Formula; Symmetry; Case; Functional; Remark; Result; measured
CaAg2; P6/mmm; -; r2SCAN meta-GGA; -; "permittivity at 633 nm (ε1) -8.8; permittivity at 633 nm (ε2) 11"; -
VCu2KCl8; No. 2; -; r2SCAN+rVV10; -; net magnetic moment 0.00 μB/atom; -
MnRbGeBr5; No. 15; -; r2SCAN+U+rVV10 shifted to the HSE06 gap; -; "refractive index at long wavelengths 2.00; electronic permittivity 4.02; refractive index at 589 nm 2.11; birefringence at long wavelengths 0.118; birefringence at 589 nm 0.170; Abbe number 11"; -
SnSeS; No. 186; at 300 K; r2SCAN+rVV10; -; "lattice thermal conductivity 8.0 W/(m K); isotopically pure lattice thermal conductivity 8.1 W/(m K); lattice thermal conductivity in 100 nm grains 4.9 W/(m K); lattice thermal diffusivity 5.1 mm²/s; isochoric heat capacity 1.58 MJ/(m³ K); heat capacity weighted anharmonic linewidth percent of frequency 2.1"; -
AlPt2Ca2; No. 15; -; r2SCAN meta-GGA; -; "states at the Fermi level per eV per atom of its element (Ca 3d) 0.20; states at the Fermi level per eV per atom of its element (Pt 5d) 0.13; states at the Fermi level per eV per atom of its element (Al 3p) 0.67"; -
AlZnAg2; No. 10; -; r2SCAN meta-GGA; -; "nearest neighbours (Ag–Al) 2.79 Å; nearest neighbours (Ag–Zn) 2.79 Å"; -
C8H13F2N3O3S; No. 4; -; r2SCAN+rVV10; -; "field gradient Vzz (S) -26.2 ×10²¹ V/m²; field gradient's asymmetry (S) 0.54; quadrupole coupling size (S) 43.9 MHz; highest NQR line (S) 23.0 MHz"; -
Ca2SrBN3; No. 123; -; r2SCAN with spin–orbit coupling; The undoped crystal's own electrons and holes change the coefficient by 10 μV/K or more up to 10¹⁹ per cm³ at 600 K and up to 10¹⁹ at 900 K, and the second set's often at heavier doping and lower temperature too. Those values, of which some even have their sign reversed, hang on the gap, and on giving electrons and holes the same relaxation time. r2SCAN usually makes a gap too narrow. HSE06 gives these bands a gap of 0.87 eV; "undoped carriers of each sign (300 K) 2.6e+15 per cm³; undoped carriers of each sign (600 K) 6.5e+17 per cm³; undoped carriers of each sign (900 K) 5.3e+18 per cm³"; -
Nb3Tc; P4/mmm; (110) surface; r2SCAN meta-GGA; -; surface energy 2.64 J/m2; -
NaInSb; P1; -; DFT-LDA; -; formation energy -0.27 eV/atom; -
RuTaO4; I41md; -; r2SCAN meta-GGA; -; "colour CIELAB (L*) 59; colour CIELAB (a*) -4; colour CIELAB (b*) -4; colour CIELAB (C*) 5"; -
C5RuSe5; C2/c; at 4 GPa; r2SCAN+rVV10+SOC; -; volume 20.2 Å³/atom; -
FeMnBaAs2; No. 119; -; r2SCAN meta-GGA; -; Curie Weiss temperature -1340 K; -
amorphous Mg0.55Si0.32Al0.13O1.385; -; -; r2SCAN meta-GGA; a learned potential made the glass; formation energy -2.940 eV/atom; -
MgTa2S4; Imm2; holes; r2SCAN with spin–orbit coupling; The undoped crystal's own electrons and holes change the coefficient by 10 μV/K or more up to 10¹⁸ per cm³ at 300 K, up to 10¹⁹ at 600 K and up to 10²⁰ at 900 K, and the second set's often at heavier doping and lower temperature too. Those values, of which some even have their sign reversed, hang on the gap, and on giving electrons and holes the same relaxation time. r2SCAN usually makes a gap too narrow. HSE06 gives these bands a gap of 0.48 eV; "Seebeck coefficient at 600 K (doping 1e+18 per cm³) -42 μV/K; Seebeck coefficient at 600 K (doping 1e+19 per cm³) 174 μV/K; Seebeck coefficient at 600 K (doping 1e+20 per cm³) 156 μV/K; Seebeck coefficient at 600 K (doping 1e+21 per cm³) 62 μV/K"; -
Bi2Co2TiHf; No. 6; -; r2SCAN meta-GGA; -; "hole mass (along a) 0.85 m_e; hole mass (along b) 0.90 m_e; hole mass (normal to the ab plane) 0.94 m_e"; -
potassium metaarsenate; No. 19; -; r2SCAN meta-GGA; -; "mean Bader charge (K) 0.89 e; mean Bader charge (As) 2.76 e; mean Bader charge (O) -1.22 e"; -
VLiOF4; No. 14; -; r2SCAN meta-GGA; -; volume 11.2 Å³/atom; -
Sr2CuS3; Immm; -; DFT (PBEsol); -; lowest optical phonon at the zone centre (negative if imaginary) 76.54 cm⁻¹; -
AuPt5; No. 12; -; r2SCAN meta-GGA; -; "permittivity at 633 nm (ε1) -21; permittivity at 633 nm (ε2) 20"; -
indium antimonate; No. 14; -; r2SCAN meta-GGA; -; "mean phonon frequency (In) 175 cm-1; mean phonon frequency (Sb) 241 cm-1; mean phonon frequency (O) 465 cm-1"; -
BaAlAuGa2; Imm2; -; r2SCAN meta-GGA; -; volume 22.6 Å³/atom; -
BaMg9Ga3; C2/m; -; r2SCAN meta-GGA; -; "width of hyperbolic range 0.00 eV; mean interband ε2 from 800 to 2500 nm 63"; -
CsBaB3H12; No. 18; -; r2SCAN meta-GGA; -; "energy above hull 0.0 meV/atom; cohesive energy 3.37 eV/atom; density 2.47 g/cm³"; -
NbW2Si6; C222; -; r2SCAN meta-GGA; -; volume 13.7 Å³/atom; -
FrAm(PO4)2; C2/m; -; r2SCAN meta-GGA; -; "electron mass (along b) 1.8 m_e; electron mass (at 10° from a) 4.7 m_e; electron mass (at 10° from the normal to the ab plane) 35 m_e"; -
α-Al2O3; R-3c; Ti on Al's site; HSE06 hybrid DFT; -; "transition level above valence band (+1/0) 4.02 eV; transition level below conduction band (+1/0) 4.07 eV; transition level above valence band (0/-1) 6.20 eV; transition level below conduction band (0/-1) 1.90 eV"; -
CaMoO3; Pnma; -; DFT (PBEsol); -; bulk modulus 188 GPa; -
SnFeMn2; No. 123; -; r2SCAN meta-GGA; -; "largest atomic moment 3.69 μB; magnetisation 0.00 T; size of the spin polarisation at Fermi level 0.00 %; lead of parallel spins over the best other order -33 meV per magnetic atom"; SnFeMn2 (alloy, P63/mmc): saturation moment per atom = 1.045 μB (5 K, neutron powder diffraction)
Ni3Fe; No. 166; -; r2SCAN meta-GGA; metallic, and in good metals electrons carry most of the heat; "bulk over shear modulus 2.27; longitudinal sound speed 6.06 km/s; transverse sound speed 3.19 km/s; mean sound speed 3.57 km/s; Debye temperature 480 K; minimum lattice thermal conductivity 1.4 W/(m K)"; Ni3Fe (phase not stated): Debye temperature = 400 K (calorimetric, approximate value, specific heat)
Al2ZnAg2; No. 15; -; r2SCAN meta-GGA; -; "shear modulus 36.4 GPa; Young's modulus 97.0 GPa; Poisson ratio 0.33; density 6.96 g/cm³; hydrostatic bulk modulus 91.4 GPa; universal anisotropy index 1.2"; -
disodium selenide; No. 194; -; DFT (PBEsol); -; elastic Debye temperature 199.4 K; -